Calculated properties

| crystal | symmetry | case | functional | remark | result | observed |
|---|---|---|---|---|---|---|
| Bi1 Cu1 Sn1 | R-3m | at 6 GPa | r2SCAN+SOC | doubtful | DOS within ~0.2 eV of E$_{F}$ 0.405 states/eV per atom | - |
| ordered Mg$_{0.25}$Zn$_{0.75}$Co | P4/mmm | - | HSE06 | - | DOS within ~0.2 eV of E$_{F}$ 0.246 states/eV per atom; spin polarisation in the vicinity of the Fermi level 18.48 %; maximum atom-resolved spin moment 1.930 Bohr magnetons | - |
| Ni5Sn2 | P4/mmm | - | PBEsol | - | DOS within ~0.2 eV of E$_{F}$ 0.441 states/eV per atom; shear modulus (VRH average) 54.72 GPa; modulus of elasticity (Hill average) 147.4 GPa; elastic constant C$_{11}$ 194.5 GPa; elastic constant C$_{12}$ 136.2 GPa; elastic constant C$_{13}$ 145.1 GPa | - |
| AlB2-type TaB$_{2}$ | - | -3% uniaxial strain along [11-20] | r2SCAN | - | DOS within ~0.2 eV of E$_{F}$ 0.330 states/eV per atom; mean Fermi speed 8.955 10⁵ m/s; E(ε) − E(0) 15.27 meV per atom; stress along the uniaxial loading direction (positive for tension) -18.09 GPa | - |
| Ba2 Ca1 O6 Ta1 | C2/m | +0.5% biaxial strain in the (001) plane | MS1 | - | DOS within ~0.2 eV of E$_{F}$ 0.933 states/eV per atom; E(ε) − E(0) 0.301 meV per atom; half-trace of the in-plane stress tensor (compression negative) 0.809 GPa | - |
| Hf4CuZnN2 | P-6m2 | - | r2SCAN+SOC | - | DOS within ~0.2 eV of E$_{F}$ 0.534 states/eV per atom | - |
| HfRuIrSi2 | I-4m2 | - | r2SCAN | - | DOS within ~0.2 eV of E$_{F}$ 0.348 states/eV per atom; shear modulus (VRH average) 101.3 GPa; modulus of elasticity (Hill average) 263.6 GPa; elastic constant C$_{11}$ 348.1 GPa; elastic constant C$_{12}$ 167.3 GPa; elastic constant C$_{13}$ 142.5 GPa | - |
| Ga1 Ir1 Li2 | F-43m | - | r2SCAN | - | DOS within ~0.2 eV of E$_{F}$ 0.274 states/eV per atom; mean Fermi speed 8.724 10⁵ m/s; unscreened plasma energy averaged over polarisation directions 6.677 eV; ⟨ρλ⟩ (orientational average) 10.24 10⁻¹⁶ Ω m² | - |
| Al5 Co1 La1 | P4/mmm | at 6 GPa | r2SCAN | - | DOS within ~0.2 eV of E$_{F}$ 0.246 states/eV per atom | - |
| Hf1 Sc2 Zn6(10-10) surface | P6/mmm | 19.3 Å film | r2SCAN | - | DOS within ~0.2 eV of E$_{F}$ 0.746 states/eV per atom | - |
| Au3 Li1 | P4/mmm | - | HISS | - | DOS within ~0.2 eV of E$_{F}$ 0.198 states/eV per atom | - |
| ZrIr3Ge2Si2 | Pm | - | HSE03+SOC | - | DOS within ~0.2 eV of E$_{F}$ 0.351 states/eV per atom | - |
| Ni1 O6 Pb1 Pt2 | Cmmm | - | mTASK | - | DOS within ~0.2 eV of E$_{F}$ 0.361 states/eV per atom | - |
| Cu2 Nb1 Ti3 | P4/mmm | on the lattice of Ti3NbPd2 | WC | - | DOS within ~0.2 eV of E$_{F}$ 1.365 states/eV per atom; spin polarisation in the vicinity of the Fermi level 4.93 %; maximum atom-resolved spin moment 0.517 Bohr magnetons | - |
| ThCr2Si2-type LaCo$_{2}$P$_{2}$ | - | - | r2SCAN+SOC | - | DOS within ~0.2 eV of E$_{F}$ 0.596 states/eV per atom; maximum atom-resolved spin moment 0.669 Bohr magnetons; highest atom-resolved orbital moment m$_{L}$ in absolute value 0.012 Bohr magnetons | ordered moment = 0.4 μB (tetragonal, for Co) |
| MgScZr2 | P4mm | - | HSE03 | - | DOS within ~0.2 eV of E$_{F}$ 0.979 states/eV per atom; mean Fermi speed 2.148 10⁵ m/s | - |
| Cu3 Zr1(0001) surface | P6$_{3}$/mmc | 10.4 Å film | WC | - | DOS within ~0.2 eV of E$_{F}$ 0.767 states/eV per atom | - |
| Al1 Cu3 Ta1 | Cmcm | - | HSE06 | - | DOS within ~0.2 eV of E$_{F}$ 0.273 states/eV per atom | - |
| Ba1 Cu1 Sn1 | P6$_{3}$/mmc | - | HSE06 | - | DOS within ~0.2 eV of E$_{F}$ 0.538 states/eV per atom | - |
| ZrAgZn | P-6m2 | - | PBEsol | - | DOS within ~0.2 eV of E$_{F}$ 0.524 states/eV per atom; mean Fermi speed 4.384 10⁵ m/s | - |
| Co1 Fe5 Rh2 | I4/mmm | -2.25% biaxial strain in the (001) plane | rMS-RPBEl | - | DOS within ~0.2 eV of E$_{F}$ 0.503 states/eV per atom; spin polarisation in the vicinity of the Fermi level -49.58 %; maximum atom-resolved spin moment 3.010 Bohr magnetons | - |
| Mo1 Pt6 Zn1 | P4/mmm | - | r2SCAN | - | DOS within ~0.2 eV of E$_{F}$ 0.641 states/eV per atom | - |
| Al4 Pt3 Ru1 | P4/mmm | - | LDA | - | DOS within ~0.2 eV of E$_{F}$ 0.264 states/eV per atom | - |
| Ag1 Rh7 | Fm-3m | +2.4% biaxial strain in the (001) plane, other dimensions held | HSE06 | - | DOS within ~0.2 eV of E$_{F}$ 0.933 states/eV per atom; E(ε) − E(0) 25.98 meV per atom; half-trace of the in-plane stress tensor (compression negative) 11.68 GPa | - |